{"formula": "YAgTe2 (low-temperature tetragonal, P-421m, Z = 2, powder XRD)", "source": "lab-measured", "unit cell volume [Å³]": 235}
{"formula": "CaB2Ir2 (Fddd, Z = 8, diffraction)", "source": "lab-measured", "unit cell volume [Å³]": 584}
{"formula": "Ba3Ge16Rh4 (I4/mmm, Z = 2, 293 K, diffraction)", "source": "lab-measured", "unit cell volume [Å³]": 950}
{"formula": "CsHg5Cl11 (C2/m, 34 atoms per cell, diffraction)", "source": "lab-measured", "unit cell volume [Å³]": 980}
{"formula": "Er2Pd2O7 (pyrochlore, Fd-3m, Z = 8)", "source": "lab-measured", "unit cell volume [Å³]": 1030}
{"formula": "V8C7 (P4132, 60 atoms per cell)", "source": "lab-measured", "unit cell volume [Å³]": 579}
{"formula": "ThNiSi (I41md, Z = 4, polycrystal)", "source": "lab-measured", "unit cell volume [Å³]": 233}
{"formula": "Sm3AuO6 (P-1, Z = 1, diffraction)", "source": "lab-measured", "unit cell volume [Å³]": 145}
{"formula": "Pr2Hf2O7 (cubic pyrochlore, Fd-3m, Z = 8, 300 K, synchrotron powder X-ray diffraction)", "source": "lab-measured", "unit cell volume [Å³]": 1220}
{"formula": "Ag2WO4 (Fd-3m, 56 atoms per cell, powder X-ray diffraction)", "source": "lab-measured", "unit cell volume [Å³]": 814}
{"formula": "LiGa (NaTl type, Fd-3m, 16 atoms per cell, 300 K)", "source": "lab-measured", "unit cell volume [Å³]": 241}
{"formula": "CaMnGe (P4/nmm, 6 atoms per cell, powder, neutron diffraction at low temperature)", "source": "lab-measured", "unit cell volume [Å³]": 129}
{"formula": "Ni2P (C22 type, P-62m, Z = 3)", "source": "lab-measured", "unit cell volume [Å³]": 100}
{"formula": "V3Sn (Pm-3n, 8 atoms per cell, diffraction)", "source": "lab-measured", "unit cell volume [Å³]": 124}
{"formula": "Nb3GeS6 (P63/mcm, Z = 2, diffraction)", "source": "lab-measured", "unit cell volume [Å³]": 389}
{"formula": "AsLiMg (MgAgAs type, F-43m, 12 atoms per cell)", "source": "lab-measured", "unit cell volume [Å³]": 241}